Task: estimate the PET-OMat-S (machine-learned potential) result for CsInI2 (C2/c) (remark: without LO-TO splitting).
Answer: top optical phonon 73 cm-1

When In2O3 (Ia-3) is measured, the highest zone-centre phonon is 636 cm⁻¹ (at 10 K, by Raman spectroscopy, on a single crystal).
Task: estimate the r²SCAN result for Rh2O3(II)-type In2O3 (+3% biaxial strain parallel to (010)) (remark: without LO-TO splitting).
Answer: top optical phonon 582 cm-1

Q: What does r²SCAN give for AgAlTe2 (I-42d) (remark: without LO-TO splitting)?
A: The top optical phonon is 314 cm-1.

Q: What does HSE12 give for LaPtSi (I41md) (-1.5% biaxial strain in the (001) plane) (remark: without LO-TO splitting)?
A: The top optical phonon is 333 cm-1.

Task: estimate the GGA-PBEsol result for Ba2LuPO6 (Fm-3m) (remark: without LO-TO splitting).
Answer: top optical phonon 751 cm-1

Q: What does r²SCAN give for SrIr2O6 (P-31m) (remark: without LO-TO splitting)?
A: The top optical phonon is 671 cm-1.

Task: estimate the GGA-PBEsol result for Mg2ZnSnO4 (C2/m) (remark: doubtful: it relaxed to a cell whose proportions differ from the given one's by over 8%; without LO-TO splitting).
Answer: top optical phonon 520 cm-1

Task: estimate the r²SCAN result for BeS (P4_2/mnm) (remark: without LO-TO splitting).
Answer: top optical phonon 620 cm-1

Q: What does GGA-PBEsol give for In5Ga2P7 (I-4m2) (remark: without LO-TO splitting)?
A: The top optical phonon is 348 cm-1.

Task: estimate the PET-OMat-S (machine-learned potential) result for WFeNi6 (P4/mmm) (remark: without LO-TO splitting).
Answer: top optical phonon 260 cm-1

Q: What does r2SCANh give for Mg2CdZnSi3As6S (P1) (remark: without LO-TO splitting)?
A: The top optical phonon is 412 cm-1.

Task: estimate the MACE-MPA-0 (machine-learned potential) result for HfTa4CN4 (R3m) (remark: without LO-TO splitting).
Answer: top optical phonon 590 cm-1

Task: estimate the r²SCAN result for Rb3NaBe2F8 (P-3m1) (remark: without LO-TO splitting).
Answer: top optical phonon 919 cm-1

Task: estimate the HSE12s result for TiNb2N (P4/nmm) (in the HfNb2N lattice) (remark: without LO-TO splitting).
Answer: top optical phonon 640 cm-1

Task: estimate the r²SCAN result for MgCdGe2P3As (P1) (+3% [010] uniaxial strain) (remark: without LO-TO splitting).
Answer: top optical phonon 372 cm-1

Q: What does PET-OMAD-S (machine-learned potential) give for In4AlAs2Bi3 (Imm2) (remark: without LO-TO splitting)?
A: The top optical phonon is 290 cm-1.